Computed values

1. B-tantalum pentoxide (C2/c, #15), at 6 GPa: r2SCAN meta-GGA V/N 11.5 Å3/atom; vs experiment: Ta2O5 (Pmmm) at ambient pressure: volume = 12.73 Å³/atom (diffraction)
2. rhombohedral thallium neodymium telluride TlNdTe₂ (R3̄m, #166), (0001) facet, half a layer of Tl termination above Te, from the bulk band edges: r2SCAN+rVV10 (remark: 4f levels left out) E_vac − E_CBM 2.89 eV
3. monoclinic calcium platinum nitride Ca₄PtN (C2/c, #15): r2SCAN meta-GGA formation energy -0.76 eV/atom
4. Ba2EuV2O8 (R-3m): r2SCAN meta-GGA computed direct band gap 0.27 eV